We ran DFT (r2SCAN) on Sc4Ru2CuIn (space group R-3m) and found that its unscreened Drude ħω_p is 4.26 eV, its minimum Drude plasma frequency over polarization directions is 4.18 eV, its lowest plasmon frequency is 13.53 eV, its total solar absorptance of an opaque surface is 45 %, its T_vis of a 10 nm film is 29 % and its width of the hyperbolic region is 0.00 eV.
When WAlInO6 (space group P-31c) is calculated with DFT (r2SCAN), the G is 89.1 GPa, the modulus of elasticity is 231 GPa, the Poisson's ratio is 0.29, the calculated density is 7.09 g cm⁻³, the bulk modulus −V(∂P/∂V) is 182 GPa and the universal anisotropy index A^U is 0.23.
We ran DFT (r2SCAN) on InScO3 (space group P63/mmc) and found that its max. polar LO freq. is 734 cm-1.
When KAl3S2O14H6 (space group R-3m) is calculated with vdW-DF3-opt2, the volume is 9.3 A^3/atom. Experiment gives it a volume of 9.42 Å³/atom (diffraction).
When Ti4GeSi7 (space group I212121) is calculated with DFT (r2SCAN), the main component Vzz of the EFG tensor at Ge is -9.26 ×10²¹ V/m², the quadrupole asymmetry parameter for germanium is 0.24, the unsigned quadrupole coupling constant (QCC) of Ge is 43.9 MHz and the highest nuclear quadrupole resonance frequency of germanium is 7.28 MHz.
We ran DFT (r2SCAN) on CoCr3 (space group Pm-3n) (remark: doubtful) and found that its volume is 11.2 A^3/atom.
When RuWV2 (space group Fm-3m) (at 3 GPa) is calculated with SevenNet-0 (machine-learned potential), the lowest zone-centre optic mode frequency (negative when imaginary) is 113.9 cm-1.
When Sn3GaC3N (space group Pm) is calculated with DFT-PBEsol, the lowest zone-centre optic mode frequency (negative when imaginary) is 95.69 cm-1.
When NiTcSi2 (space group P21) is calculated with DFT (r2SCAN), the volume is 12.3 A^3/atom.
When free holes in ZrSe5 (space group Cmcm) is calculated with HSE06 + SOC, the S at carrier concentration 1e+18 cm⁻³ and T = 300 K is 330 μV K⁻¹, the S at carrier concentration 1e+19 cm⁻³ and T = 300 K is 197 μV K⁻¹ and the S at carrier concentration 1e+20 cm⁻³ and T = 300 K is 44 μV K⁻¹.
When Ta2MnHg2Se6 (space group C2/m) is calculated with r2SCAN+rVV10, the NN Ta–Se separation is 2.58 angstrom, the NN Mn–Se separation is 2.63 angstrom and the NN Hg–Se separation is 3.31 angstrom.
When Cr2ThGe2 (space group I4/mmm) is calculated with DFT (r2SCAN), the N(EF) is 0.32 per eV per atom.